{"compound": "rhombohedral MgSiB₂O₆", "space_group": "No. 148", "system": "300 K", "method": "r2SCAN", "cubic-to-harmonic force ratio in percent at classical thermal displacements": 11, "four-phonon percentage of the total scattering rate of heat-carrying phonons": 4, "percentage contribution of tunneling to thermal conductivity": 1}
{"compound": "tetragonal Ru₂EuSi₂", "space_group": "No. 139", "method": "r2SCAN", "electronic DOS at the Fermi energy [per eV per atom]": 0.66}
{"compound": "orthorhombic lithium thioindate (LiInS₂)", "space_group": "No. 31", "method": "rev-vdW-DF2", "volume per atom [Å³ per atom]": 23, "measured": "LiInS2 (Pna21): volume 22.43 Å³/atom (diffraction)"}
{"compound": "tetragonal AgCa₂SrN", "space_group": "No. 123", "method": "r²SCAN+rVV10", "magnitude of e²qQ/h at the N site [MHz]": 0.134, "highest nuclear quadrupole resonance frequency of nitrogen [MHz]": 0.100}